Crystal & Symmetry & System & Method & Remark & Result & experimental value \\
\hline
ZnSiO3 & R3c & - & DFT-PBEsol & - & elastic constant C13 123.1 GPa; elastic constant C33 386.3 GPa; elastic constant C44 127.5 GPa; Poisson's ratio (Voigt–Reuss–Hill average) 0.255; vL (polycrystal) 8.916 km s⁻¹; polycrystalline shear wave velocity 5.111 km s⁻¹ & - \\
Ni2SrGe2 & I4/mmm & - & DFT (r2SCAN) & - & λ at the reflectance dip 650 nm; R at the reflectance dip 37 % & - \\
In3IrCa2 & P6_3/mmc & - & DFT (r2SCAN) & - & first-neighbor distance r(Ir–In) 2.84 angstrom; first-neighbor distance r(Ca–In) 3.27 angstrom & - \\
carrollite (copper cobalt sulfide) & - & - & DFT (r2SCAN) & - & computed energy gap 0.00 eV & band gap 0 eV (a metal, no gap) \\
RhCoRbSe3 & P2_1/m & - & DFT (r2SCAN) & - & occupation n_4p per Rb atom 6.0; occupied Rb 4p band center relative to the valence band maximum -11.63 eV; occupation n_3d per Co atom 7.6; occupied Co 3d band center relative to the valence band maximum -2.66 eV; occupation n_4d per Rh atom 8.0; occupied Rh 4d band center relative to the valence band maximum -2.52 eV & - \\
ScPd4Sb & C2/m & - & DFT (r2SCAN) & - & free-carrier plasma frequency 4.69 eV; r.m.s. Fermi speed 6.12 ×10⁵ m/s; product of resistivity and mean free path 14.4 ×10⁻¹⁶ Ω m²; minimum plasma frequency 4.02 eV; ωp,max 5.67 eV; resistivity–mean free path product along the best axis 10.1 ×10⁻¹⁶ Ω m² & - \\
Cd6TeS5 & Cm & - & rVV10 & - & bulk modulus B 19 GPa & - \\
ScAgIn2 & Fm-3m & - & DFT (LDA) & - & lowest Γ-point phonon frequency excluding acoustic modes (imaginary reported as negative) 93.49 cm-1 & - \\
GeIrTe & P2_1/c & p-type carriers & HSE06 + spin-orbit coupling & - & S (900 K, doping 1e+18 cm⁻³) 696 uV/K; S (900 K, doping 1e+19 cm⁻³) 501 uV/K; S (900 K, doping 1e+20 cm⁻³) 308 uV/K; S (900 K, doping 1e+21 cm⁻³) 139 uV/K & - \\
magnesium telluride & R3m & p-type carriers & HSE06 + spin-orbit coupling & - & S (900 K, doping 1e+18 cm⁻³) 685 uV/K; S (900 K, doping 1e+19 cm⁻³) 487 uV/K; S (900 K, doping 1e+20 cm⁻³) 291 uV/K; S (900 K, doping 1e+21 cm⁻³) 117 uV/K & - \\
Mn2FeNi & I-4m2 & - & DFT (r2SCAN) & - & μ_0M_s 0.67 T; spin polarization at EF -38 % & - \\
Au3Ag12Pd & P4/mmm & - & DFT (r2SCAN) & - & occupation n_4d per Pd atom 9.6; centroid of the occupied Pd 4d PDOS (EF = 0) -2.21 eV; occupation n_4d per Ag atom 9.9; centroid of the occupied Ag 4d PDOS (EF = 0) -4.68 eV; occupation n_5d per Au atom 9.8; centroid of the occupied Au 5d PDOS (EF = 0) -4.35 eV & - \\
AlPt9V2 & P4/mmm & - & DFT (r2SCAN) & - & ρλ along the worst axis 29.4 ×10⁻¹⁶ Ω m² & - \\
In4CdAs4Se & R3m & p-type carriers & r2SCAN + spin-orbit coupling & The undoped crystal's own electrons and holes change the coefficient by 10 μV/K or more up to 10¹⁸ per cm³ at 300 K, up to 10¹⁹ at 600 K and up to 10²⁰ at 900 K, and the second set's often at heavier doping and lower temperature too. Those values, of which some even have their sign reversed, hang on the gap, and on giving electrons and holes the same relaxation time. r2SCAN usually makes a gap too narrow. HSE06 gives these bands a gap of 0.35 eV & maximum PF/τ at 600 K with a Seebeck coefficient of at least 100 μV/K in magnitude 11 ×10¹⁰ W/(m K² s) & - \\
amorphous S29Sb18Se53 & - & - & r2SCAN+rVV10 & a learned potential made the glass; its conductivities tend to be high & amorphous limit of thermal conductivity (Cahill–Pohl) at room temperature 0.26 W/(m·K); Cahill-Pohl minimum thermal conductivity at high temperature 0.26 W/(m·K); longitudinal sound velocity 2.17 km s⁻¹; shear wave speed 1.14 km s⁻¹ & - \\
SnCdLi2Br6 & R3 & biaxial ε∥ = +0.75%, (10-10) plane & rev-vdW-DF2 & - & computed energy gap 2.37 eV & - \\
MnH10As4O16 & P-1 & - & hybrid DFT (HSE06) & - & computed energy gap 3.84 eV & - \\
ScInAl2N4 & C2/m & - & PET-OMat-S (machine-learned potential) & - & mean atomic volume 10.3 Å^3/atom & - \\
TiZrSe2S2 & Cm & superlattice, 1/1 stacking & r2SCAN+D3(BJ) & - & crystal density 4.474 g/cm³; mean nearest-neighbour (NN) spacing 2.500 angstrom; unit-cell edge length a 13.42 angstrom; b-axis lattice constant 3.607 angstrom; c-axis lattice parameter 6.248 angstrom; conventional-cell β 117.6 ° & - \\
IrRuSrAs2 & I-4m2 & - & r2SCAN+SOC & - & formation energy from the elements -0.76 eV/atom & - \\
TlAgGeBr6 & P312 & - & SevenNet-l3i5 (machine-learned potential) & - & lowest Γ-point phonon frequency excluding acoustic modes (imaginary reported as negative) 15.59 cm-1 & - \\
Co2CaAsN & Cmcm & - & DFT (r2SCAN) & - & maximum spin moment within an atomic sphere 1.25 Bohr magnetons; energy of the most stable non-altermagnetic spin configuration with respect to the most stable altermagnetic one -31 meV per magnetic atom & - \\
cadmium tin diphosphide chalcopyrite & - & conduction-band electrons & PBEsol on HSE06 bands & - & a-axis conductivity mass at room temperature 0.10 m₀; c-axis conductivity mass at room temperature 0.091 m₀ & - \\
zinc monoxide & - & complex formed by copper at the zinc position and chlorine at the oxygen position & DFT (r2SCAN) & - & E(d = 3.23 Å) − E(nearest pair) for q = 0 (lowest found) 0.60 eV; E(d = 3.79 Å) − E(nearest pair) for q = 0 (lowest found) 0.61 eV; E(d = 4.57 Å) − E(nearest pair) for q = 0 (lowest found) 0.59 eV & - \\